In the lab, IrSn2 (Fm-3m) shows a volume of 21.22 Å³/atom (diffraction). Within LDA, IrSn2 [Fm-3m] is found to have a mean atomic volume of 20.7 Å³ per atom.

In experiments on Mn2B (I4/mcm) at ambient pressure, the volume is 9.29 Å³/atom (diffraction). dimanganese boride [I4/mcm, tetragonal] (at 2 GPa) was studied in r²SCAN, where its mean atomic volume equals 8.5 Å³ per atom.